{"compound": "BaMgVF6", "space_group": "P-31c, No. 163", "method": "HSE06", "calculated band gap [eV]": 3.4}
{"compound": "TiSi", "space_group": "Cmcm, No. 63", "method": "r2SCAN+rVV10+SOC", "calculated band gap [eV]": 0.0, "observed": "TiSi (Pnma): band gap = 0 eV (metallic, no gap)"}
{"compound": "MgCN2", "space_group": "R-3m, No. 166", "method": "DSH", "calculated band gap [eV]": 6.5}
{"compound": "C4H20B4Cl2N2O6", "space_group": "P-1", "system": "at 1 GPa", "method": "rVV10", "calculated band gap [eV]": 3.7}
{"compound": "Ti4Pt2C3", "space_group": "P4/mmm, No. 123", "method": "r2SCAN", "calculated band gap [eV]": 0.0}
{"compound": "C6H6CdN10O2S", "space_group": "P-1, No. 2", "method": "HSE06", "calculated band gap [eV]": 4.2}
{"compound": "Ba3CdNb2O9", "space_group": "P-3m1, No. 164", "method": "r2SCAN", "calculated band gap [eV]": 3.5}
{"compound": "MoCoGa", "space_group": "F-43m, No. 216", "method": "r2SCAN", "calculated band gap [eV]": 0.1}
{"compound": "ScVO4", "space_group": "I4_1/a, No. 88", "system": "using the LuVO4 cell parameters", "method": "LDA", "calculated band gap [eV]": 2.3, "observed": "unstrained ScVO4 (I41/amd): optical gap = 3.49 eV (77 K, lowest band of the luminescence excitation spectrum)"}
{"compound": "Ca2N2Se", "space_group": "P-1, No. 2", "method": "HSE06", "calculated band gap [eV]": 1.7}
{"compound": "ordered Cd0.5Zn0.5Te0.75Se0.25", "space_group": "C2, No. 5", "method": "GW (G0W0 from r2SCAN)", "calculated band gap [eV]": 2.0}
{"compound": "Zr3WN6", "space_group": "Iba2", "method": "DD-r2SCANH with spin-orbit coupling", "calculated band gap [eV]": 2.3}
{"compound": "CaCuAs", "space_group": "P63/mmc", "method": "HSE06", "remark": "doubtful", "calculated band gap [eV]": 0.6}
{"compound": "V2RuAg", "space_group": "Cmmm", "method": "r2SCAN", "calculated band gap [eV]": 0.0}
{"compound": "In7SbSi8O28", "space_group": "C2, No. 5", "method": "DD-RSH-CAM with spin-orbit coupling", "calculated band gap [eV]": 4.8}
{"compound": "Rb2K3TeO6", "space_group": "C2/m, No. 12", "method": "HSE06", "calculated band gap [eV]": 0.7}
{"compound": "PmRhTeO6", "space_group": "P-31c, No. 163", "method": "HSE06", "remark": "4f levels left out", "calculated band gap [eV]": 4.0}
{"compound": "Al5As3Se3", "space_group": "Pmm2, No. 25", "method": "r2SCAN+rVV10", "calculated band gap [eV]": 1.6}
{"compound": "HfPtSi", "space_group": "F-43m", "system": "at 7.5 GPa", "method": "RS-DDH", "calculated band gap [eV]": 1.7}
{"compound": "AlNbF8", "space_group": "P-1", "method": "G0W0 with spin-orbit coupling", "calculated band gap [eV]": 10.0}
{"compound": "TiTa3", "space_group": "Immm", "system": "at 8 GPa", "method": "HSE06", "calculated band gap [eV]": 0.0}
{"compound": "C6H11NO5", "space_group": "P1", "system": "at 2 GPa", "method": "r2SCAN+D3(BJ)", "calculated band gap [eV]": 5.2}
{"compound": "SrCd3Ti4O12", "space_group": "Im-3, No. 204", "method": "HSE06", "calculated band gap [eV]": 3.6}
{"compound": "Sc3Zn2Ga4", "space_group": "C2/m, No. 12", "method": "r2SCAN", "calculated band gap [eV]": 0.0}